* SrLaC4 (C2/m): r2SCAN meta-GGA shear modulus 33.9 GPa, Young's modulus 88.1 GPa, Poisson ratio 0.30, density 4.25 g/cm³, hydrostatic bulk modulus 70.3 GPa, universal anisotropy index 4.1
* Th2TeSe (R-3m): r²SCAN+rVV10 (remark: with spin-orbit coupling) energy above competing phases 52 meV/atom
* Al8Hf3Sc (P3m1): r2SCAN meta-GGA plasma frequency 2.74 eV, rms Fermi velocity 3.54 ×10⁵ m/s, resistivity times mean free path 24.9 ×10⁻¹⁶ Ω m², lowest plasma frequency 2.59 eV, highest plasma frequency 2.81 eV, resistivity times mean free path along best axis 23.2 ×10⁻¹⁶ Ω m²
* 1T'-MoTe2(001)/Ca3BiN(110) interface: r²SCAN+rVV10 (remark: this method failed a lab check: work of separation) work of separation 0.653 J/m²
* CsK2Cu3As2 (R-3m), at 2 GPa: B3LYP volume 26.2 Å³ per atom
* Al2Ni3PdTi2 (P3m1), uniaxially strained by +1% along [1-100]: r2SCAN meta-GGA mean transverse strain -0.297 %
* AlGaVTi (Pmmm): HSE06 hybrid DFT lowest optical phonon at the zone centre (negative if imaginary) 189.2 cm⁻¹
* CdTi2 (I4/mmm): DFT (PBEsol) volume 17.6 Å³ per atom [measured: volume 18.36 Å³/atom (diffraction)]